Task: estimate the r2SCAN with the coupling to phonons result for YPd2In (Fm-3m).
Answer: γ (r2SCAN) 7.29 mJ/(mol K²)

Task: estimate the r2SCAN+rVV10 result for ThGeSe (No. 139) (wavelength: 633, thickness: 10).
Answer: chroma C* 6, solar absorptance α_s (flat surface) 54 %, daylight transmittance at a film thickness of 10 nm 42 %, energy width of the hyperbolic regime 0.88 eV and difference in reflectivity between polarization directions at a wavelength of 633 nm 14 points

Task: estimate the derived from perturbation theory for the dielectric response (r2SCAN) result for CsHfIO6 (No. 74).
Answer: largest principal refractive index 1.99 and largest principal value of Z*(Hf) 7.22 e

Task: estimate the r2SCAN+U result for the cobalt manganese fluoride CoMnF4 (No. 10).
Answer: crystallographic density D_x 4.26 g/cm3 and decomposition energy (negative if stable) 46 meV atom⁻¹

Q: What does DFT-PBEsol give for SrCuBi (P63/mmc) (compare: mixture)?
A: The PBEsol equilibrium volume is 26.72 Å³/atom and the formation energy calculated with the PBEsol functional is -0.538 eV atom⁻¹.

Q: What does G0W0@HSE06 give for Cs2Ge2O3 (No. 199)?
A: The minimum direct G0W0 band gap (HSE06 starting point) is 3.57 eV and the G0W0 offset of the lowest direct gap above the band gap (HSE06 starting point) is 0.02 eV.

Q: What does DFT (r2SCAN) give for lead bromide fluoride (PbBrF) (No. 129)?
A: The crystallographic density D_x is 7.52 g/cm3, the decomposition energy (negative if stable) is -37 meV atom⁻¹ and the E_coh per atom is 3.54 eV atom⁻¹.

Task: estimate the revTPSS result for the magnesium scandium carbide MgSc2C2 (No. 187) (+0.5% biaxial strain parallel to (0001)).
Answer: volume per atom 16 Å³/atom

Q: What does DFT-PBE give for the lithium tin fluoride LiSnF3 (No. 160) (compare: mixture)?
A: The volume per atom (PBE) is 14.68 Å³/atom and the formation energy ΔE_f at the Perdew–Burke–Ernzerhof level is -2.522 eV atom⁻¹.

Task: estimate the r2SCAN+rVV10 result for BaSbBr (No. 62).
Answer: magnetic moment 0.0 μB per atom

Task: estimate the r2SCAN+rVV10 result for AgCa2InSe4 (Cmmm).
Answer: volume per atom 24 Å³/atom

Task: estimate the r2SCAN+U result for the manganese iron titanium oxide Mn2Fe3Ti3O12 (No. 1).
Answer: volume per atom 11 Å³/atom

Task: estimate the PET-MAD-S 1.6+D3(BJ) (machine-learned potential) result for ordered AlSb0.25P0.75 (No. 215).
Answer: ΔE_f -0.5 eV atom⁻¹

Q: What does RPBE give for the barium palladium fluoride BaPdF4 (No. 140) (-2.25% biaxial strain parallel to (110))?
A: The calculated energy band gap is 1.2 eV.

Q: What does r2SCAN+rVV10 give for the barium palladium titanium oxide Ba2PdTiO6 (No. 225)?
A: The crystallographic density D_x is 6.87 g/cm3, the decomposition energy (negative if stable) is 27 meV atom⁻¹ and the E_coh per atom is 5.67 eV atom⁻¹.

Q: What does DFT (r2SCAN) give for beta-tantalum oxide nitride (No. 14)?
A: The ΔE_f is -2.2 eV atom⁻¹.

Task: estimate the r2SCAN+rVV10 result for Hf2PS2 (No. 166).
Answer: ΔE_f -1.6 eV atom⁻¹

Task: estimate the LDA+U result for BaAgSF (No. 129).
Answer: volume per atom 20 Å³/atom

Q: What does r2SCAN+D4 give for GeCl3F (No. 14)?
A: The magnetic moment is 0.0 μB per atom.

Q: What does an estimate of Ce³⁺'s light (PBEsol ΔSCF and a learned potential's force constants) give for the lithium strontium aluminum sulfide Li3SrAlS4 (No. 11)?
A: The Ce(III) luminescence Stokes shift (est.) is 0.22 eV and the estimated spectral width of each of the two luminescence bands of trivalent cerium at 300 K is 185 meV.

Q: What does diffusion Monte Carlo on cohesion (with LDA's fixed nodes) give for the rubidium lithium scandium chloride Rb2LiScCl6 (No. 225)?
A: The DMC atomization energy per atom is 3.84 eV atom⁻¹.

Task: estimate the a calculation of effective masses (r2SCAN on HSE06's structure, without spin-orbit coupling) result for the thallium niobium oxide Tl3NbO4 (No. 44).
Answer: effective hole mass m_h* along the direction of smallest mass 0.83 m₀, largest principal effective mass of holes 2.31 m₀, energy separation between the highest and second-highest valence bands at the VBM k-point 1.16 eV, closest approach in energy of the next band to the lowest conduction band in the vicinity of the CBM 0.85 eV and smallest energy separation to the next band among states near the valence band maximum 0.79 eV

Q: What does PBEsol, at 300 K with vibrations give for Ti3Tc2Si3C (P63/mcm)?
A: The atomic volume at 300 K with phonon contributions (PBEsol) is 13.02 Å³/atom.

Q: What does DFT-PBEsol give for the Sm-Zn-Al compound SmZn2Al2 (No. 139)?
A: The Hubbard-I promotion energy of an f electron into empty conduction states is 5.6 eV.

Q: What does r2SCAN give for 4H-SiC with aluminum and arsenic doping concentrations of 10^18.4 and 10^20 cm⁻³, respectively, annealed at 2050 °C after growth at 2050 °C with an anion share of 1 and a hydrogen pressure of 10^−1 bar (remark: hydrogen from H2 or its compound with the anion, whichever gives it the lower chemical potential; an upper limit)?
A: The log10 of the free hole concentration p in cm⁻³ is 0.0000.

Task: estimate the derived from a calculation of effective masses (r2SCAN on HSE06+D3's structure, without spin-orbit coupling) result for Mg2P2Se6 (No. 148).
Answer: average intralayer effective mass of electrons at the r²SCAN level 0.43 m₀

Q: What does PBEsol on HSE06 bands + SOC give for wurtzite BP (P63mc) (-3.6% biaxial strain in the (11-20) plane)?
A: The p-type carrier mobility at 300 K (orientational average) is 4019 cm² V⁻¹ s⁻¹ and the 300 K average hole mobility in the plane of the applied strain is 4312 cm² V⁻¹ s⁻¹.
As measured, unstrained BP (F-43m) has a hole mobility of 70 cm²/(V s) (300 K).

Q: What does PBE+D3(BJ) give for a sheet of MoSTe (P-3m1) (1 layer)?
A: The cleaving energy is 0.6 J/m^2.

Q: What does DFT-PBEsol give for TiMo2 (I4/mmm)?
A: The mean density of states in a window of roughly ±0.2 eV centred on E_F is 0.765 states/eV per atom, the average Fermi velocity is 5.041 10⁵ m/s, the shear modulus (VRH average) is 94.61 GPa, the modulus of elasticity (Hill average) is 246.8 GPa, the elastic constant C11 is 412.9 GPa and the elastic constant C12 is 107.5 GPa.

Task: estimate the the Bethe-Salpeter equation (on r2SCAN's bands) result for NaGaOSe (R3m).
Answer: E(first bright exciton) − E(S_1) 0.000 meV and E(first non-dark singlet) − E(S_1) 0.000 meV

Task: estimate the DFT (r2SCAN) result for Rb2VO2(AsO4) (No. 2).
Answer: crystallographic density D_x 3.27 g/cm3 and E_coh per atom 4.70 eV atom⁻¹

Q: What does r2SCAN+rVV10 give for CaPbF6 (P42/m)?
A: The crystallographic density D_x is 5.85 g/cm3 and the E_coh per atom is 4.28 eV atom⁻¹.